Tl3CeAc2Se6 in C2/m
functional: r2SCAN+rVV10
distance to the next valence band of its spin: 0.67 eV
distance to the valence top of the other spin: 0.63 eV

BeSeTeZn in Pmm2, #25, (010) in-plane biaxial strain of -3%, no out-of-plane cell relaxation
functional: PBEsol
remark: without LO-TO splitting
top optical phonon: 517 cm⁻¹

solid hydrogen peroxide (HO) in P4₁2₁2, #92, external pressure of 6 GPa
functional: HSE06+D3
lowest optical phonon at the zone centre (negative if imaginary): 121.2 cm⁻¹

HfNb2Si2C5 in P3m1
functional: PET-OMat-S (machine-learned potential)
volume: 13.2 Å³ per atom

CdK₂O₇P₂ in C2/c, #15
functional: r2SCAN
gap slope with pressure: 80.0 meV/GPa
theoretical gap slope with log volume: -4.75 eV
theoretical least direct gap slope with log volume: -4.75 eV
hydrostatic bulk modulus: 59.4 GPa

Ni₂PdSe₄ in Fd-3m, #227
functional: r2SCAN
mean spins with what they induce (Ni): 0.20 μB

Ba6Mg23 in Fm-3m
functional: r2SCAN
remark: the magnetic order is undecided
largest atomic moment: 0.03 μB
magnetisation: 0.01 T
size of the spin polarisation at Fermi level: 1 %

Mg3Rh3Bi in R-3m
functional: r2SCAN
width of hyperbolic range: 0.00 eV
mean interband ε2 from 800 to 2500 nm: 32

1T-hafnium disulfide, aluminum at the hafnium position, at the defect's most favorable μ limit
functional: r2SCAN+rVV10 with HSE06 band edges
remark: further charges may be stable
formation energy with Fermi level in mid gap: 0.79 eV

Au2InGe in Pmmn
functional: r2SCAN
shear modulus: 22.2 GPa
Young's modulus: 61.7 GPa
Poisson ratio: 0.39
density: 11.6 g/cm³
hydrostatic bulk modulus: 93.0 GPa
universal anisotropy index: 2.3

VO in P63/mmc
functional: r2SCAN+U
volume: 10.0 Å³ per atom
experiment: VO (Fm-3m): volume 8.57 Å³/atom (diffraction)

CaMgTe₂ in R-3m, #166, T = 300 K
functional: r2SCAN+rVV10
lattice thermal conductivity (a): 3.4 W/(m K)
lattice thermal conductivity (b): 3.4 W/(m K)
lattice thermal conductivity (c): 4.2 W/(m K)

Ca2SiO4 in C2/c, (001) surface, 5.9 Å film
functional: HSE06
surface energy: 0.67 J/m²

Cr(110) on LaScO3(001) (orthorhombic perovskite structure)
functional: r2SCAN+rVV10
remark: this method failed a lab check: a work of adhesion's change between two substrates
work of separation: 2.06 J/m²
work of adhesion (at most twice the metal's surface energy): 2.06 J/m²
contact angle: 110 degrees

AlIn₄P₄Sb in R3m, #160
functional: vdW-DF3-opt1
theoretical band gap: 0.00 eV

C24H22Br6N4O2Pt in P-1
functional: HSE06
theoretical band gap: 2.96 eV